compound & symmetry & system & method & remark & result & experiment \\
\hline
amorphous Ge$_{44}$Sb$_{24}$Se$_{32}$ & - & - & r2SCAN+rVV10 & a learned potential made the glass; its conductivities tend to be high & minimum thermal conductivity κ$_{min}$ at room temperature from the Cahill model 0.38 W/(m K); Cahill-Pohl minimum thermal conductivity at high temperature 0.39 W/(m K); longitudinal speed of sound 3.02 km/s; transverse sound velocity 1.67 km/s & - \\
ordered Ta$_{0.5}$Nb$_{1.5}$CoSi$_2$ & Cm & - & r2SCAN & - & crystal density 8.200 g cm⁻³; mean NN distance 2.400 Å; unit-cell parameter a 8.550 Å; cell length b 5.016 Å; c lattice constant 7.178 Å; conventional unit cell angle β 114.8 ° & - \\
Al2 Ca1 O6 Si1 & Cc & positive charge carriers (holes) & HSE06 + SOC & The holes are so heavy that they may hop rather than move in bands, which the calculation assumes & thermoelectric power at room temperature and a carrier density of 1e+18 cm⁻³ 794 uV/K; thermoelectric power at room temperature and a carrier density of 1e+19 cm⁻³ 595 uV/K; thermoelectric power at room temperature and a carrier density of 1e+20 cm⁻³ 398 uV/K; thermoelectric power at room temperature and a carrier density of 1e+21 cm⁻³ 203 uV/K & - \\
distorted-rutile NbO$_2$ & I4$_1$/a & - & r2SCAN+rVV10 & - & incompressibility 243 GPa & bulk modulus 234.19 GPa (tetragonal, 296 K, isothermal, Hill average from single-crystal constants, ultrasonic pulse) \\
Cr1 Mn1 N4 Sr2 & Pmmn & - & r2SCAN & - & largest spin magnetic moment in an atom-centered sphere 3.43 μB & - \\
LiEuPS4 & I41/acd & - & r2SCAN shifted to the HSE06 gap & - & long-wavelength index of refraction 2.08; high-frequency dielectric constant ε$_∞$ 4.31; n(589 nm) 2.18; long-wavelength birefringence 0.015; birefringence Δn at 589 nm 0.029; direct absorption onset at α = 1 μm⁻¹ 2.56 eV & - \\
F6 Na1 Ru1 & R$\bar{3}$ & +1% (0001) biaxial strain & PET-OMat-S (machine-learned potential) & doubtful: it relaxed to a cell whose proportions differ from the given one's by over 8% & lowest Γ-point phonon frequency excluding acoustic modes (imaginary reported as negative) 43.89 1/cm & - \\
Ag1 In12 La3 & P4/mmm & - & r2SCAN & - & occupation n_5s per In atom 1.2; indium 5s band centre (filled states only, Fermi level at zero) -5.11 eV; occupation n_5p per In atom 1.8; indium 5p band centre (filled states only, Fermi level at zero) -2.80 eV & - \\
Ag1 In1 O8 W2 & C2/c & at 600 kelvin & r2SCAN & - & ω at 50% κ$_{ph}$ accumulation (100 nm grains) 60 1/cm; ω at 90% κ$_{ph}$ accumulation (100 nm grains) 624 1/cm & - \\
ordered In$_{0.6}$Ga$_{0.4}$P & R3m & - & HISS & - & theoretical band gap 1.8 eV & - \\
trigonal Te(10$\bar{1}$0)/rhombohedral MgAl$_2$Se$_4$(0001) heterostructure & - & - & r2SCAN+rVV10 with HSE06 band edges & - & VBO (Te − MgAl$_2$Se$_4$) 0.81 eV; CBO (Te − MgAl$_2$Se$_4$) -0.74 eV & - \\
Ag3Hg2In3Te8 & P-4 & holes & HSE06 + SOC & - & thermoelectric power at room temperature and a carrier density of 1e+18 cm⁻³ 429 uV/K; thermoelectric power at room temperature and a carrier density of 1e+19 cm⁻³ 242 uV/K; thermoelectric power at room temperature and a carrier density of 1e+20 cm⁻³ 92 uV/K; thermoelectric power at room temperature and a carrier density of 1e+21 cm⁻³ 29 uV/K & - \\
P3221 SiO2(10-10) on P63mc ZnO(10-10) & - & - & r2SCAN+rVV10 & - & shortest interatomic distance across the interface 1.64 Å & - \\
C2 Cu1 K2 O6 & Fdd2 & at 3 GPa & HLE16 & - & maximum atom-resolved spin moment 0.468 μB & - \\
In3 La3 Ni1 Pt2 & P$\bar{6}$2m & - & r2SCAN & - & elastic shear modulus 30.9 GPa; modulus of elasticity in tension 82.9 GPa; Poisson's ratio σ 0.34; crystal density 9.50 g cm⁻³; inverse volume compressibility 85.9 GPa; A$_U$ 0.89 & - \\
LaZn2As2 & P-3m1 & (10-11) surface, 9.7 Å film & HSE06 & - & workfunction 3.2 eV & - \\
Ge1 Se2 & Fdd2 & - & r2SCAN+rVV10 and r2SCAN & - & main Raman peak position 198 1/cm; percent area of the most intense Raman band 47; absolute Raman efficiency of the dominant peak 5700 ×10⁻⁹ per cm per sr; sum of the scattering efficiencies of all Raman lines 12000 ×10⁻⁹ per cm per sr; isotropic average of the electronic dielectric tensor 6.11 & - \\
Na2 Np2 S6 U1 & C2/m & - & r2SCAN+rVV10 & - & energy above the hull (EAH) 57 meV per atom; cohesive energy per atom 5.16 eV per atom; crystal density 5.66 g cm⁻³; spin-orbit-corrected formation energy per atom -1.809 eV per atom & - \\
C15H11Cl2NOS & P-1 & - & r2SCAN+rVV10 & - & EFG V$_{zz}$ (O) -14.6 ×10²¹ V/m²; asymmetry parameter η of the O EFG tensor 0.18; absolute value of eQV_zz/h at the oxygen nucleus 9.05 MHz; highest ν$_{NQR}$(O) 2.70 MHz; EFG V$_{zz}$ (N) -8.64 ×10²¹ V/m²; asymmetry parameter η of the N EFG tensor 0.14 & - \\
Na3 O4 Sb1 & P2/c & at 300 kelvin & r2SCAN & - & cubic force at classical thermal amplitudes (% of harmonic) 17; four-phonon share of heat-carrying phonon scattering in per cent 18; percentage of lattice thermal conductivity from wave-like tunnelling 12 & - \\
F1 Li1 & P6$_3$/mmc & - & r2SCAN & - & average volume per atom 8 Å³/atom & F1 Li1 (Fm-3m): volume 8.17 Å³/atom (diffraction) \\
SrNi2TeO6 & R3 & - & r2SCAN+U & - & energy above the hull (EAH) 107 meV per atom; crystal density 6.10 g cm⁻³; spin-orbit-corrected formation energy per atom -1.637 eV per atom & - \\
Ce3 Li1 Na4 O8 & R$\bar{3}$m & - & r2SCAN+U & - & closest Ce–O contact distance 2.28 Å; closest Li–O contact distance 2.41 Å; closest Na–O contact distance 2.46 Å & - \\
Br5 Cs1 Hg2 & P2$_1$/m & treated as non-magnetic & r2SCAN+rVV10 & - & average volume per atom 34 Å³/atom & Br5 Cs1 Hg2 (P21/m): volume 35.19 Å³/atom (diffraction) \\